Calculated properties

Crystal  Symmetry  Case  measured  Method  Remark  Result
tetragonal rutile O2Sn  -  +0.75% isotropic strain within the (001) plane  unstrained O2Sn (P42/mnm): electron mass 0.3 m_e (density-of-states)  PBEsol  -  conduction-band effective mass 0.17 m₀
MoTaW2  P4mm  on the lattice of TiTaW2  -  r2SCAN  -  (ρλ)_ab 8.900 10⁻¹⁶ Ω m²; bulk resistivity × MFP, c direction 9.140 10⁻¹⁶ Ω m²
CoNi2Sc  P63/mmc, #194  -  -  r2SCAN  -  computed bandgap energy 0.00 eV
LiNaTa2O6  R3  -  -  WC  doubtful: it includes the strain energy of another functional's geometry  heat of formation -2.70 eV atom⁻¹
Cs2Po  Fm-3m, #225  -  -  HSE06  -  computed bandgap energy 2.17 eV
Cs2HfSeTe2  C2221, #20  -  -  r2SCAN  -  ρ 5.03 g/cm³; signed distance to the hull of all other phases (positive above) -7 meV per atom; E_coh per atom 3.84 eV atom⁻¹
Mn(BF4)F  I-4  -  -  r²SCAN+U  -  ρ 3.16 g/cm³
C  Fd-3m  -  electron mass 0.386 m_e (diamond, single crystal, conductivity, time-resolved cyclotron resonance)  r2SCAN  -  conduction-band effective mass 0.38 m₀
Cu2ZnZr  Fm-3m, #225  -  -  r²SCAN+rVV10  -  computed bandgap energy 0.00 eV
zinc-blende InP  F-43m  -1.5% biaxial strain in the (001) plane  unstrained InP (F-43m): volume 25.03 Å³/atom (diffraction)  Vashishta (force field)  -  V/N 24.9 Å^3/atom
CsLiCoF4  P4/mmm  at 3 GPa  -  PBE  -  magnetization M 0.00 μB/atom
AsSU  I4/mmm, #139  -  AsSU (PbFCl type, P4/nmm): density 9.326 g/cm³ (X-ray diffraction)  r²SCAN+rVV10  -  ρ 9.04 g/cm³; signed distance to the hull of all other phases (positive above) 22 meV per atom; E_coh per atom 5.50 eV atom⁻¹; electronic density of states at the Fermi level N(EF) 0.84 per eV per atom
B2CdO6Zr  R-3, #148  -  -  r2SCAN  -  heat of formation -2.71 eV atom⁻¹
MgNb2O4  Pm, #6  -  -  r2SCAN  -  V/N 11.2 Å^3/atom
γ-AlTi  P4/mmm, #123  -  -  PBEsol  -  density of states within about 0.2 eV of the Fermi energy 0.907 states/eV per atom; mean Fermi velocity ⟨vF⟩ 3.679 10⁵ m/s; directionally averaged bare plasma frequency 4.936 eV; intraband plasma frequency ωp (E ∥ ab) 5.124 eV; Drude plasma energy ħω_p along the c axis 4.538 eV; orientationally averaged ρλ figure of merit 8.616 10⁻¹⁶ Ω m²
Ba2P2Se6  P21/c, #14  -  -  r²SCAN with independent particles and HSE06's gap, at long wavelengths  -  IPA birefringence Δn(0) in the static limit 0.121; static refractive index in the independent-particle approximation 2.37